Computed values

Task: estimate the r2SCAN+rVV10 result for ZnCu2Rb2SeS2 in Pnma.
Answer: theoretical density 3.77 g/cm³, formation energy ΔEcp relative to the most competing phases 106 meV atom⁻¹ and cohesive energy 3.34 eV per atom

Q: What does RPBE give for the (110) face of GaNi2Mg in Fm-3m?
A: The RPBE adsorption energy of Cl is -1.31 eV.

Q: What does DFT (PBEsol) give for the (101) face of Zn4Sc5La in P4/mmm (film 9.8 angstroms in thickness)?
A: The γ_surf is 1.47 J m-2.

Q: What does MS-PBEl give for Zr2GePTe2 in P-4m2 (remark: doubtful: it includes the strain energy of another functional's geometry)?
A: The ΔEf is -0.92 eV per atom.

Q: What does r2SCAN meta-GGA give for La2Pd4Sn3Bi in P-4m2?
A: The product of resistivity and electron mean free path along the least favourable axis is 28.9 ×10⁻¹⁶ Ω m².

Q: What does r2SCAN meta-GGA give for Pt4Mg2Si3 in Cmce?
A: The Pt 5d partial density of states at the Fermi level per eV per Pt atom is 0.19 and the Si 3p partial density of states at the Fermi level per eV per Si atom is 0.36.

Task: estimate the r2SCAN + spin-orbit coupling result for C10H12N4O2SZn in P-1.
Answer: spin splitting ΔEVB 0.00 meV, linear spin-splitting coefficient for holes 0.00 eV Å, conduction band spin-splitting energy 0.00 meV and conduction-band spin-splitting coefficient α 0.00 eV Å

Task: estimate the r2SCAN+rVV10 with HSE06 band edges result for V_{F} in SrSbS2F in P-1 (on the 2i (0.0, 0.25, 1.0) site).
Answer: (+/0) donor level above the valence band 2.02 eV and (+/0) donor level below the conduction band 0.04 eV

Q: What does r2SCAN+rVV10 with HSE06 band edges give for the rhombohedral PdCoO2(01-12)/hexagonal LiO(0001) contact (remark: this method failed a lab check: a barrier's change between two metals on one substrate)?
A: The Schottky barrier to the conduction band is 3.28 eV and the Schottky barrier to the valence band is 1.08 eV.

Task: estimate the r2SCAN+rVV10 result for La2AsSe in I4_1/amd.
Answer: ΔEf -2.11 eV per atom

Task: estimate the r2SCAN meta-GGA result for Ga6Ca5 in Cmmm.
Answer: interband ε2 at 0.5 eV 17, interband ε2 at 0.75 eV 18, interband ε2 at 1 eV 17, interband ε2 at 1.25 eV 16, interband ε2 at 1.5 eV 22 and interband ε2 at 2 eV 15

Q: What does HSE06 hybrid DFT give for Zr_{Y} in Y40O60 glass (site-to-site average) (remark: this method missed its lab check; a learned potential made the glass; only 2 of 6 sites gave a value)?
A: The ε_vert(-1→0) − E_VBM is 3.94 eV and the vertical trap depth below the conduction band edge for q = -1 → 0 is 1.32 eV.

Task: estimate the r2SCAN+U result for CsMnF4 in P4/n.
Answer: frequency of the highest phonon mode 687 cm-1, maximum ωLO(Γ) 678 cm-1, first moment of the normalized phonon density of states 240 cm-1, Debye temperature from the first moment of the phonon density of states 460 K, largest phonon band gap 48 cm-1 and phonon zero-point energy EZP 44.6 meV atom⁻¹

Task: estimate the r2SCAN meta-GGA result for RhGaNa2O4 in P2/m.
Answer: conduction-band effective mass 0.82 m0

Q: What does DFT (PBEsol) give for IrCu in R-3m?
A: The cell volume per atom is 13.0 Å^3/atom.

Q: What does r2SCAN meta-GGA give for AlMo4Ti in C2/m (-1.5% axial strain in the [001] direction)?
A: The maximum first-shell Mo–neighbour separation r_max is 3.286 angstrom and the average transverse strain is 0.428 %.

Task: estimate the HSE06 + spin-orbit coupling result for conduction electrons in TiI4O12 in P-1.
Answer: maximum power factor per unit relaxation time (PF/τ) at room temperature 4.8 ×10¹⁰ W/(m K² s), maximum power factor per unit relaxation time (PF/τ) at 600 K 14 ×10¹⁰ W/(m K² s) and maximum power factor per unit relaxation time (PF/τ) at 900 K 20 ×10¹⁰ W/(m K² s)

Task: estimate the r2SCAN meta-GGA result for CoNbGe in Pnma.
Answer: K0 189 GPa

Q: What does r2SCAN meta-GGA give for the (103) face of NiAg2Ba2O2Se2 in I4/mmm (half a plane of OSe2 termination above BaAg)?
A: The height of occupied surface states above the valence-band maximum (VBM) is 0.14 eV and the mean in-plane tensile surface stress is -0.8 N/m.

Q: What does r2SCAN + spin-orbit coupling give for TiCoPdSn in F-43m?
A: The magnetocrystalline anisotropy K is -0.19 MJ/m³ and the magnetocrystalline anisotropy energy is -0.075 meV per magnetic atom.

Q: What does r2SCAN meta-GGA give for AuMgSr in P4/nmm?
A: The unscreened Drude plasma energy is 4.81 eV, the lowest of the three principal unscreened plasma energies is 3.35 eV, the position of the lowest plasmon resonance is 4.14 eV, the above-plasmon transparency window width is 0.00 eV, the −Re(ε)/Im(ε) at a wavelength of 633 nm is 0.84 and the solar energy absorption of an opaque layer is 31 %.

Task: estimate the HSE06 hybrid DFT result for Sr2CsI5 in P2_1/c.
Answer: cell volume per atom 43.4 Å^3/atom

Task: estimate the r2SCAN meta-GGA result for IrCoSrGe2 in I-4m2.
Answer: K0 85 GPa

Task: estimate the HSE06 hybrid DFT result for Si3N4 in C2/m.
Answer: computed direct band gap 5.15 eV
In experiments on Si3N4 (cubic spinel, Fd-3m), the band gap is 4.8 eV (powder, soft X-ray absorption and emission spectroscopy).

Q: What does HSE06 hybrid DFT give for CsGdCuS3 in Cmcm?
A: The computed band-gap energy is 0.57 eV.

Task: estimate the DFT (PBEsol) result for the (100) surface of EuIr2Si2 in I4/mmm (8.1 Å film).
Answer: γ_surf 2.08 J m-2

Q: What does r2SCAN meta-GGA give for cubic Na3PSe4?
A: The ΔEf is -0.91 eV per atom.

Q: What does DFT (PBEsol) give for HgNaSe in C2/m?
A: The polycrystalline transverse sound velocity is 0.836 km s⁻¹ and the ΘD (elastic) is 92.89 K.

Task: estimate the r2SCAN meta-GGA result for AlPt2Sc in P6_3/mmc.
Answer: electrical resistivity at 300 K 25.6 micro-ohm cm

Task: estimate the BLYP result for Ni2CoTa3Si3 in P3m1 (remark: doubtful: the average over energy may be far from the value at the Fermi level itself, and can even change the other way).
Answer: near-Fermi-level density of states (DOS, window half-width ≈ 0.2 eV) 0.484 states/eV per atom

Task: estimate the r2SCAN meta-GGA result for ScYF6 in Fm-3m.
Answer: lowest zone-center optical phonon frequency (negative if imaginary) 12.62 cm-1, average ε∞ 1.994, orientationally averaged refractive index in the long-wavelength limit 1.412 and extraordinary minus ordinary refractive index 0.000

Task: estimate the r2SCAN+rVV10 result for the 119Sn Mössbauer spectrum of SnFe2Cl8 in C2/m.
Answer: Sn IS vs. CaSnO3 or SnO2 4.13 mm/s, Sn quadrupole splitting -0.36 mm/s, electric field gradient Vzz at Sn 3.88 ×10²¹ V/m² and ηQ(Sn) 0.90